The ionization energy of rhodium (Rh) is 720 kJ/mol.

The element palladium (Pd) has an ionization energy of 804 kJ/mol.